DFT results

Sc5Ru4Sn in P4/mmm / r²SCAN / E_hull 16 meV atom⁻¹ / cohesion energy 5.48 eV/atom / density of states at the Fermi energy 0.44 per eV per atom / band-structure Sommerfeld coefficient γ_band 10.4 mJ/(mol K²) / ρ 7.10 g/cm³ / formation energy with SOC -0.619 eV/atom
L12 Cu3Al in Pm-3m / r²SCAN / E_hull 11 meV atom⁻¹ / cohesion energy 4.01 eV/atom / density of states at the Fermi energy 0.28 per eV per atom / band-structure Sommerfeld coefficient γ_band 2.68 mJ/(mol K²) / ρ 7.48 g/cm³
Rh3Pt2Ga3 in Immm / r²SCAN / E_hull 40 meV atom⁻¹ / cohesion energy 5.08 eV/atom / density of states at the Fermi energy 0.62 per eV per atom / band-structure Sommerfeld coefficient γ_band 11.60 mJ/(mol K²) / ρ 13.32 g/cm³ / formation energy with SOC -0.541 eV/atom
Zr4InC3 in P6_3/mmc / r²SCAN / E_hull 0.0 meV atom⁻¹ / cohesion energy 6.94 eV/atom / density of states at the Fermi energy 0.21 per eV per atom / band-structure Sommerfeld coefficient γ_band 3.92 mJ/(mol K²) / ρ 6.79 g/cm³
CsTl2HgBr6 in Cm / r2SCAN+rVV10 / E_hull 100 meV atom⁻¹ / cohesion energy 2.43 eV/atom / density of states at the Fermi energy 0.17 per eV per atom / band-structure Sommerfeld coefficient γ_band 4.1 mJ/(mol K²) / ρ 5.64 g/cm³ / formation energy with SOC -0.890 eV/atom
Ca6Bi3O2 in I4/mmm / r2SCAN+rVV10 / E_hull 84 meV atom⁻¹ / cohesion energy 4.22 eV/atom / density of states at the Fermi energy 0.39 per eV per atom / band-structure Sommerfeld coefficient γ_band 10.1 mJ/(mol K²) / ρ 5.27 g/cm³ / formation energy with SOC -1.812 eV/atom
Au2MnIn in P2/m / r²SCAN / E_hull 73 meV atom⁻¹ / cohesion energy 3.37 eV/atom / density of states at the Fermi energy 0.31 per eV per atom / band-structure Sommerfeld coefficient γ_band 2.96 mJ/(mol K²) / ρ 12.81 g/cm³ / formation energy with SOC -0.254 eV/atom
Ba2ZnGa2 in Immm / r²SCAN / E_hull 34 meV atom⁻¹ / cohesion energy 2.66 eV/atom / density of states at the Fermi energy 0.57 per eV per atom / band-structure Sommerfeld coefficient γ_band 6.70 mJ/(mol K²) / ρ 5.20 g/cm³
Hf4Rh5Pt in C2/m / r²SCAN / E_hull 13 meV atom⁻¹ / cohesion energy 6.82 eV/atom / density of states at the Fermi energy 0.32 per eV per atom / band-structure Sommerfeld coefficient γ_band 7.5 mJ/(mol K²) / ρ 14.32 g/cm³ / formation energy with SOC -0.988 eV/atom
Ca5Cr3O12 in Pnma / r2SCAN+U / E_hull 13 meV atom⁻¹ / density of states at the Fermi energy 0.27 per eV per atom / band-structure Sommerfeld coefficient γ_band 12.6 mJ/(mol K²) / ρ 3.30 g/cm³
Sc4NiCu2Ag in R-3m / r²SCAN / E_hull 13 meV atom⁻¹ / cohesion energy 4.23 eV/atom / density of states at the Fermi energy 0.69 per eV per atom / band-structure Sommerfeld coefficient γ_band 12.96 mJ/(mol K²) / ρ 5.67 g/cm³
Ti3Co2Ir in P-3m1 / r²SCAN / E_hull 0.0 meV atom⁻¹ / cohesion energy 5.74 eV/atom / density of states at the Fermi energy 0.59 per eV per atom / band-structure Sommerfeld coefficient γ_band 8.40 mJ/(mol K²) / ρ 9.00 g/cm³ / formation energy with SOC -0.634 eV/atom
Ni5Ga2Te4 in P-3m1 / r2SCAN+rVV10 / E_hull 74 meV atom⁻¹ / cohesion energy 3.93 eV/atom / density of states at the Fermi energy 0.50 per eV per atom / band-structure Sommerfeld coefficient γ_band 13.1 mJ/(mol K²) / ρ 8.07 g/cm³ / formation energy with SOC -0.236 eV/atom
Ag3ZnGa2 in Pmmn / r²SCAN / E_hull 39 meV atom⁻¹ / cohesion energy 2.62 eV/atom / density of states at the Fermi energy 0.27 per eV per atom / band-structure Sommerfeld coefficient γ_band 3.78 mJ/(mol K²) / ρ 8.85 g/cm³
MgZrRhPt in F-43m / r²SCAN / E_hull 37 meV atom⁻¹ / cohesion energy 5.55 eV/atom / density of states at the Fermi energy 0.62 per eV per atom / band-structure Sommerfeld coefficient γ_band 5.88 mJ/(mol K²) / ρ 10.27 g/cm³ / formation energy with SOC -0.907 eV/atom
La8RuRh2Ir in P2/m / r²SCAN / E_hull 18 meV atom⁻¹ / cohesion energy 5.19 eV/atom / density of states at the Fermi energy 0.77 per eV per atom / band-structure Sommerfeld coefficient γ_band 21.8 mJ/(mol K²) / ρ 6.78 g/cm³ / formation energy with SOC -0.532 eV/atom
Cu2AlSe2S in Cc / r²SCAN / E_hull 13 meV atom⁻¹ / cohesion energy 3.86 eV/atom / density of states at the Fermi energy 0.55 per eV per atom / band-structure Sommerfeld coefficient γ_band 7.80 mJ/(mol K²) / ρ 4.74 g/cm³
Nb5Al3B in P6_3/mcm / r²SCAN / E_hull 15 meV atom⁻¹ / cohesion energy 5.93 eV/atom / density of states at the Fermi energy 0.40 per eV per atom / band-structure Sommerfeld coefficient γ_band 8.55 mJ/(mol K²) / ρ 6.46 g/cm³
RuSe2 (ruthenium diselenide) in C2/m / r2SCAN+rVV10 / E_hull 154 meV atom⁻¹ / cohesion energy 4.43 eV/atom / density of states at the Fermi energy 0.04 per eV per atom / band-structure Sommerfeld coefficient γ_band 0.30 mJ/(mol K²) / ρ 7.18 g/cm³; vs observed: RuSe2 (Pa-3): cohesive energy 4.59 eV per atom (heats of formation); RuSe2 (pyrite, Pa-3): density 8.25 g/cm³
YScB4 in Immm / r²SCAN / E_hull 42 meV atom⁻¹ / cohesion energy 6.21 eV/atom / density of states at the Fermi energy 0.29 per eV per atom / band-structure Sommerfeld coefficient γ_band 4.14 mJ/(mol K²) / ρ 4.40 g/cm³
LaYPd2 in P2_1/m / r²SCAN / E_hull 5 meV atom⁻¹ / cohesion energy 4.94 eV/atom / density of states at the Fermi energy 0.69 per eV per atom / band-structure Sommerfeld coefficient γ_band 6.44 mJ/(mol K²) / ρ 7.65 g/cm³
YbMn2As2 in P-3m1 / r²SCAN / E_hull 0.0 meV atom⁻¹ / cohesion energy 3.78 eV/atom / density of states at the Fermi energy 0.16 per eV per atom / band-structure Sommerfeld coefficient γ_band 1.90 mJ/(mol K²) / ρ 6.94 g/cm³ / formation energy with SOC -0.929 eV/atom
Hf2Pd9Au in P4/mmm / r²SCAN / E_hull 0.0 meV atom⁻¹ / cohesion energy 5.07 eV/atom / density of states at the Fermi energy 0.31 per eV per atom / band-structure Sommerfeld coefficient γ_band 8.8 mJ/(mol K²) / ρ 13.28 g/cm³ / formation energy with SOC -0.647 eV/atom
BaPb2As2 in R-3m / r2SCAN+rVV10 / E_hull 0.0 meV atom⁻¹ / cohesion energy 3.61 eV/atom / density of states at the Fermi energy 0.004 per eV per atom / band-structure Sommerfeld coefficient γ_band 0.040 mJ/(mol K²) / ρ 7.36 g/cm³ / formation energy with SOC -0.662 eV/atom
SrPdAuAl2 in P4/nmm / r²SCAN / E_hull 78 meV atom⁻¹ / cohesion energy 4.00 eV/atom / density of states at the Fermi energy 0.52 per eV per atom / band-structure Sommerfeld coefficient γ_band 6.10 mJ/(mol K²) / ρ 7.12 g/cm³ / formation energy with SOC -0.710 eV/atom
Pd8Cu3Au8 in P-1 / r²SCAN / E_hull 32 meV atom⁻¹ / cohesion energy 3.88 eV/atom / density of states at the Fermi energy 0.35 per eV per atom / band-structure Sommerfeld coefficient γ_band 15.8 mJ/(mol K²) / ρ 14.75 g/cm³ / formation energy with SOC -0.105 eV/atom
Ru2AuAl3 in P4/mmm / r²SCAN / E_hull 10 meV atom⁻¹ / cohesion energy 5.16 eV/atom / density of states at the Fermi energy 0.21 per eV per atom / band-structure Sommerfeld coefficient γ_band 2.94 mJ/(mol K²) / ρ 9.47 g/cm³ / formation energy with SOC -0.701 eV/atom
colusite Cu13Ge3WS16 / r²SCAN / E_hull 3 meV atom⁻¹ / cohesion energy 4.00 eV/atom / density of states at the Fermi energy 0.29 per eV per atom / band-structure Sommerfeld coefficient γ_band 22.1 mJ/(mol K²) / ρ 4.91 g/cm³ / formation energy with SOC -0.437 eV/atom
Cu11Ga in Cmmm / r²SCAN / E_hull 4 meV atom⁻¹ / cohesion energy 3.84 eV/atom / density of states at the Fermi energy 0.30 per eV per atom / band-structure Sommerfeld coefficient γ_band 8.6 mJ/(mol K²) / ρ 9.11 g/cm³
Sc2AgAu2Zn3 in P-4m2 / r²SCAN / E_hull 45 meV atom⁻¹ / cohesion energy 3.24 eV/atom / density of states at the Fermi energy 0.51 per eV per atom / band-structure Sommerfeld coefficient γ_band 9.60 mJ/(mol K²) / ρ 9.65 g/cm³ / formation energy with SOC -0.486 eV/atom
pyrite-type osmium dioxide (OsO2) / r²SCAN / E_hull 76 meV atom⁻¹ / cohesion energy 5.57 eV/atom / density of states at the Fermi energy 0.43 per eV per atom / band-structure Sommerfeld coefficient γ_band 3.03 mJ/(mol K²) / ρ 12.71 g/cm³ / formation energy with SOC -0.995 eV/atom; vs observed: OsO2 (P42/mnm): cohesive energy 5.47 eV per atom (heats of formation), Sommerfeld coefficient 6.09 mJ/(mol K²) (roughly, from the heat capacity), formation enthalpy -294.55 kJ/mol (298 K); OsO2 (tetragonal, P42/mnm): density 11.4 g/cm³ (298 K)
Sc3SiSe in P21/m / r²SCAN / E_hull 102 meV atom⁻¹ / cohesion energy 4.92 eV/atom / density of states at the Fermi energy 0.81 per eV per atom / band-structure Sommerfeld coefficient γ_band 9.50 mJ/(mol K²) / ρ 3.66 g/cm³